Computed values

formula & symmetry & case & functional & remark & calculated E_gap [eV] & observed \\
\hline
MgPtI4 & P2_1/c, No. 14 & - & optB86b-vdW & - & 0.78 & - \\
PbS & Cmcm, No. 63 & - & HSE06 & - & 1.61 & PbS (phase not stated): band gap = 0.4 eV (195 K) \\
tetragonal zircon BiVO4 & I4_1/amd, No. 141 & - & DD-r²SCANH with spin-orbit coupling & - & 3.95 & - \\
KSrCO3F & P-6m2, No. 187 & - & PBE0@PBE & - & 6.62 & optical gap = 6.36 eV (single crystal, UV transmission cut-off wavelength) \\
C & Fd-3m & - & GW (G₀W₀@LDA) & - & 5.63 & band gap = 5.5 eV (diamond, 298 K) \\
half-Heusler TiNiSi & - & +1.2% strain applied along the [001] axis & GW (G₀W₀@PBE) & - & 1.10 & - \\
Cs2PtAt6 & I4/mmm, No. 139 & - & HSE06 & - & 0.21 & - \\
CdSiSe2 & P-6m2 & -1% uniaxial strain along [0001] & rev-vdW-DF2 & - & 0.00 & - \\
LiVF3 & P6_322, No. 182 & - & r²SCAN+U & - & 3.01 & - \\
Sr2CdGe3N6 & I-42d & no spin & r²SCAN+rVV10 & - & 1.81 & - \\
Cd2Bi2Se5 & P-3m1, No. 164 & - & rev-vdW-DF2 & - & 0.28 & - \\
Pr4O4Se3 & Amm2, No. 38 & - & HSE06 & 4f levels left out & 2.23 & optical gap = 1.9 eV (roughly, at an unstated temperature, by diffuse reflectance) \\
hexagonal InGaO3 & - & +1.6% strain applied along the [0001] axis & SCAN & - & 2.03 & unstrained InGaO3 (β-Ga2O3 type, C2/m): band gap = 3.3 eV (approximate) \\
rock-salt ZrC & Fm-3m & at 4 GPa & PBE & - & 0.00 & - \\
NaZnAs & P4/nmm, No. 129 & - & HSE06@PBE & - & 1.23 & - \\
ZnSiAsP & Pmm2, No. 25 & - & r2SCAN & - & 0.54 & - \\
Na3YP6O18 & P312 & - & DD-r²SCANH with spin-orbit coupling & - & 9.60 & - \\
Ru4AlSi3 & Im-3m, No. 229 & - & PBEsol & - & 0.00 & - \\
TlCaCl3 & Pnma, No. 62 & - & HSE06 & - & 5.37 & - \\
SnSiO3 & R-3, No. 148 & - & HSE06@PBE & - & 2.41 & - \\
cristobalite-type BPO4 & I-4 & +1% biaxial strain in the (110) plane & HSE06@PBE & - & 9.47 & - \\
BaLaPt2 & P2_1/m, No. 11 & - & r2SCAN & - & 0.00 & - \\
SrIr2Si2 & I4/mmm, No. 139 & - & r2SCAN & - & 0.00 & - \\
Ti2O4·3H2O & C2, No. 5 & - & HSE06 & - & 4.67 & - \\
Ti2CuGa & I4/mmm & - & LDA & - & 0.00 & - \\
Na2SrTa2O7 & I4/mmm, No. 139 & - & r2SCAN & - & 2.73 & - \\
Ba2InNbO6 & Fm-3m & - & PBEsol & - & 3.63 & - \\
Cs2RbPb3I9 & P-3m1, No. 164 & - & revPBE & - & 1.47 & - \\
Bi2IBr & C2/m, No. 12 & - & r²SCAN+D3 & - & 1.02 & BiBr0.5I0.5 (alloy, C2/m): band gap = 0.1 eV (77 K, laser ARPES on cleaved) \\
RbPbBr3 & Cmcm, No. 63 & - & HSE06 & - & 3.56 & - \\
ScYAlN3 & P3m1, No. 156 & fixed ScInAlN3 cell & GW (G₀W₀@PBE) & - & 0.85 & - \\
Y4AsP2 & C2/c, No. 15 & - & HSE06 & - & 0.00 & - \\